Compound	Space group	System	experimental value	Method	Mean atomic volume [Å3/atom]
CsReO4	I41/a	-	-	r2SCAN	21.4
rubidium thallium bismuth fluoride (Rb2TlBiF6)	#87	-	-	r2SCAN	21.6
La3(CN2)4I	#11	-	-	r2SCAN+rVV10	17.5
Li2In intermetallic	#63	-	-	PBE	18.8
Mg3RuC4	Immm	-	-	r2SCAN+D3(BJ)	10.9
cadmium(II) telluride	-	-2% [111] uniaxial strain	unstrained CdTe (F-43m): volume 34.01 Å³/atom (diffraction)	Stillinger-Weber (force field)	34.1
lanthanum rhenium nitride (La3Re2N7)	#65	-	-	r2SCAN	14.0
sodium copper manganese chloride (Na2Cu2Mn2Cl11)	#2	-	-	r2SCAN+U	23.2
ZrNi4Al8 intermetallic	#166	-	-	r2SCAN	15.5
Y2SeCl2	#166	-	-	r2SCAN+rVV10	25.1
dicalcium diphosphate	#12	-	Ca2P2O7 (P41): volume 12.27 Å³/atom (diffraction)	r2SCAN	13.1
rhombohedral Sb	R-3m	+1% biaxial strain in the (10-10) plane	unstrained Sb (R-3m): volume 30.20 Å³/atom (diffraction)	PBEsol	30.2
2H-germanium carbide	-	biaxially strained by -1% in the (0001) plane	-	GFN1-xTB (tight binding)	12.2
RbNaCoO(PO4)	#11	-	-	r2SCAN	16.0
iron zirconium iodide (FeZrI)	#164	non-spin-polarized	-	r2SCAN+rVV10	23.2
ordered MnSe0.5S0.5	#187	-	-	HSE06	18.9
CsCl-type RhIn	#221	-	volume 16.32 Å³/atom (diffraction)	r2SCAN	16.4
sodium titanium disulfide	#166	-	volume 17.87 Å³/atom (diffraction)	PBEsol	17.5
Cs2Te2O5	#38	-	-	r2SCAN	22.4
PbLa2S4	I-42d	-	-	HSE06	24.2
NaBTeO5	#2	-	-	r2SCAN	10.1
PbBeGeO4	#8	-	-	r2SCAN	13.6
2H delafossite copper indium oxide	-	-	CuInO2 (R-3m): volume 13.60 Å³/atom (diffraction)	LDA	13.3
GaCl	Cmcm	-	-	PBE	26.2